First-principles data

DFT-PBEsol gives cristobalite-type BPO4 (space group I-4) (at 12 GPa) a lowest zone-center optical phonon frequency (negative if imaginary) of 288.7 1/cm, an average linear thermal expansion coefficient at 300 K of 5.441 ×10⁻⁶ K⁻¹, a macroscopic Grüneisen parameter at 300 K of 0.648, a heat capacity Cp at 300 K of 75.72 J/(mol K) and an absolute entropy at 298.15 K of 56.784 J/(mol K). Experimentally, BPO4 (I-4) at ambient pressure has a linear thermal expansion coefficient of 9.4 10⁻⁶/K (powder, 298 to 1173 K, high-temperature X-ray diffraction).
DFT-r2SCAN gives Zr6Mn2Au (space group Immm) an energy above the hull (EAH) of 118 meV per atom, a cohesive energy per atom of 5.00 eV/atom, a D(EF) of 0.90 per eV per atom, a bare linear specific-heat coefficient γb of 19.17 mJ/(mol K²), a crystallographic density Dx of 7.67 g/cm3 and a ΔEf with SOC of -0.118 eV/atom.
DFT-r2SCAN gives Y2Mg3Pd2 (space group C2/m) an energy above the hull (EAH) of 45 meV per atom, a cohesive energy per atom of 3.64 eV/atom, a D(EF) of 0.48 per eV per atom, a bare linear specific-heat coefficient γb of 7.91 mJ/(mol K²) and a crystallographic density Dx of 4.93 g/cm3.
DFT-r2SCAN predicts that Ti3AlB4 (space group Pmmm) has an energy above the hull (EAH) of 38 meV per atom, a cohesive energy per atom of 6.21 eV/atom, a D(EF) of 0.35 per eV per atom, a bare linear specific-heat coefficient γb of 6.56 mJ/(mol K²) and a crystallographic density Dx of 4.33 g/cm3.
r2SCAN+rVV10, harmonic, at constant volume gives CsGaTe2 (space group I4/mcm) a Cv (r2SCAN, harmonic, T = 298 K) of 97.2 J/(mol K).
DFT-r2SCAN predicts that Ca2NbIr4Ge3 (space group P-4m2) has an energy above the hull (EAH) of 42 meV per atom, a cohesive energy per atom of 5.77 eV/atom, a D(EF) of 0.67 per eV per atom, a bare linear specific-heat coefficient γb of 15.8 mJ/(mol K²), a crystallographic density Dx of 10.5 g/cm3 and a ΔEf with SOC of -0.685 eV/atom.
DFT-r2SCAN predicts that TiTaCr4 (space group F-43m) has an energy above the hull (EAH) of 50 meV per atom, a cohesive energy per atom of 4.38 eV/atom, a D(EF) of 0.54 per eV per atom, a bare linear specific-heat coefficient γb of 7.56 mJ/(mol K²), a crystallographic density Dx of 9.00 g/cm3 and a ΔEf with SOC of 0.046 eV/atom.
PBEsol+DMFT gives BaRh2Sn (space group R-3m) (-1.5% uniaxial strain along [0001]) an electronic specific heat coefficient Cel/T of 7.988 mJ/(mol K²).
PBEsol+DMFT predicts that Ni9ZnP2 (space group P4/mmm) has an electronic specific heat coefficient Cel/T of 26.70 mJ/(mol K²).
DFT-r2SCAN predicts that V2Mn3Al3 (space group Immm) has an energy above the hull (EAH) of 30 meV per atom, a cohesive energy per atom of 4.05 eV/atom, a D(EF) of 0.42 per eV per atom, a bare linear specific-heat coefficient γb of 7.92 mJ/(mol K²) and a crystallographic density Dx of 5.23 g/cm3.
DFT-r2SCAN predicts that Fr2NaHgF6 (space group Fm-3m) has an energy above the hull (EAH) of 0.0 meV per atom, a D(EF) of 0.66 per eV per atom, a bare linear specific-heat coefficient γb of 15.6 mJ/(mol K²), a crystallographic density Dx of 6.95 g/cm3 and a ΔEf with SOC of -2.324 eV/atom.
PBEsol+DMFT predicts that Co2Al2Si (space group P-3m1) (-2% uniaxial strain along [0001]) has an electronic specific heat coefficient Cel/T of 9.035 mJ/(mol K²).